DFT results

With r2SCAN meta-GGA, we obtain for HgGa4Sb4Te in R3m (+1% uniaxial strain along [11-20]) (remark: doubtful: differences from other cells or methods may come from unequal k-meshes, smearings or other settings; without LO-TO splitting) a highest zone-center phonon of 221 cm-1.
With GFN1-xTB (tight binding), we obtain for Ga2Al2P3As in P3m1 (on the lattice of Ga2Al2P3Sb) (remark: without LO-TO splitting) a highest zone-center phonon of 366 cm-1.
With PET-MAD-S 1.6 (machine-learned potential), we obtain for Fr$_{5}$HBr$_{4}$ in I4/m, no. 87 (remark: without LO-TO splitting) a highest zone-center phonon of 265 cm-1.
With GGA-PBEsol, we obtain for NbFe$_{2}$Ni$_{5}$ in I4/mmm, no. 139 (remark: without LO-TO splitting) a highest zone-center phonon of 296 cm-1.
Calculations on hexagonal Sb$_{2}$Te ((0001)-plane biaxial strain: +2%) with r²SCAN+D3(BJ) (remark: without LO-TO splitting) yield a highest zone-center phonon of 168 cm-1. When Sb2Te (P-3m1) is measured, the highest zone-centre phonon is 162 cm⁻¹ (film, Raman at room temperature).
With GGA-PBEsol, we obtain for Nb2Mo3 in R-3m (remark: without LO-TO splitting) a highest zone-center phonon of 248 cm-1.
With r²SCAN+rVV10, we obtain for Tl$_{3}$BSe$_{3}$ in P2$_{1}$/m, no. 11 (remark: without LO-TO splitting) a highest zone-center phonon of 725 cm-1.
Calculations on Cd$_{2}$Sc$_{3}$InO$_{8}$ in R$\bar{3}$m, no. 166 ((0001)-plane biaxial strain: -3.6%) with r2SCAN meta-GGA (remark: without LO-TO splitting) yield a highest zone-center phonon of 663 cm-1.
With r²SCAN+rVV10, we obtain for PrTeCl in P4/nmm (remark: without LO-TO splitting) a highest zone-center phonon of 253 cm-1.